Computed values

Compound; Space group; lab value; Method; Heat capacity at 50 K and constant volume [J/(mol K)]; Heat capacity at 100 K and constant volume [J/(mol K)]; Heat capacity at 200 K and constant volume [J/(mol K)]; Heat capacity at 298 K and constant volume [J/(mol K)]; Heat capacity at 600 K and constant volume [J/(mol K)]; Heat capacity at 1000 K and constant volume [J/(mol K)]
triclinic BaAg2GeTe3Se; P1, triclinic; -; r²SCAN+rVV10; 113.6; 162.4; 188.0; 193.6; 198.4; 199.2
tetragonal radium titanium sulfide Ra3TiS5; I4/mcm, tetragonal; -; r²SCAN+rVV10; 92.7; 152.1; 193.5; 207.9; 219.6; 223.2
orthorhombic rubidium potassium sulfide RbKS; Pnma, orthorhombic; -; r²SCAN+rVV10; 35.7; 58.5; 69.9; 72.6; 74.1; 74.7
cubic barium iridium niobium oxide Ba2IrNbO6; Fm-3m, cubic; -; r²SCAN; 37; 94; 165; 200; 234; 244
PdRhO2; R-3m; -; r²SCAN; 13.2; 31.2; 56.8; 73.2; 91.6; 96.8
monoclinic BaTiGe2O7; C2, monoclinic; -; r²SCAN; 33; 88; 164; 206; 252; 265
Rb2NaVOF5; I4mm; -; r²SCAN+U; 58; 125; 190; 216; 239; 245
monoclinic barium platinum aluminum oxide Ba3PtAl10O20; C2/m, monoclinic; -; r²SCAN; 82; 211; 435; 581; 758; 813
orthorhombic cesium platinum sulfide Cs2Pt3S4; Fmmm, orthorhombic; -; r²SCAN+rVV10; 87.3; 138.6; 189.9; 207.0; 219.6; 223.2
monoclinic Sn2O(C4O4)·H2O; C2/m, monoclinic; -; r²SCAN+rVV10; 55; 106; 165; 203; 272; 308
Pb2UTeO8; P21/c; -; r²SCAN; 62; 122; 199; 240; 281; 292
monoclinic CuBSe2; C2/m, monoclinic; -; r²SCAN; 28.0; 53.2; 74.8; 84.4; 94.8; 97.6
K2CaThSe4; P2/m; -; r²SCAN+rVV10; 80.0; 150.4; 184.8; 192.8; 197.6; 199.2
monoclinic C9H7NO4Zn; C2/c, monoclinic; -; r²SCAN+rVV10; 33; 90; 169; 229; 359; 442
monoclinic strontium yttrium platinum oxide Sr2YPtO6; P21/c, monoclinic; -; r²SCAN; 42; 101; 172; 204; 236; 244
trigonal MgSnTeO6; P321, trigonal; -; r²SCAN; 16.2; 54.0; 121.5; 161.1; 204.3; 216.9
α-manganese monoselenide (MnSe); Fm-3m, cubic; heat capacity 51 J/(mol K) (298.15 K, evaluated compilation); r²SCAN; 20.0; 37.8; 46.4; 48.2; 49.4; 49.8
Ba3Nb2MoO9; P-3m1; -; r²SCAN+U; 56; 142; 255; 306; 354; 366
full-Heusler Ni2MnSn; -; -; r²SCAN; 29.6; 66.0; 89.2; 94.8; 98.4; 99.2
monoclinic Li2In2SiS6; Cc, monoclinic; -; r²SCAN; 63; 131; 210; 240; 265; 271
orthorhombic CaSn intermetallic; Cmcm, orthorhombic; -; r²SCAN; 20.8; 38.0; 46.4; 48.2; 49.4; 49.8
6H-Ba4Ta2O9; P63/m, hexagonal; -; r²SCAN; 94; 176; 266; 309; 354; 366
orthorhombic strontium bismuth vanadium oxide Sr2BiVO6; Cmc21, orthorhombic; -; r²SCAN; 49; 104; 168; 199; 233; 243
cubic holmia (Ho2O3); Ia-3, cubic; heat capacity 120 J/(mol K) (298.15 K, evaluated compilation); r²SCAN; 18.5; 44.5; 82.5; 101.0; 118.0; 122.0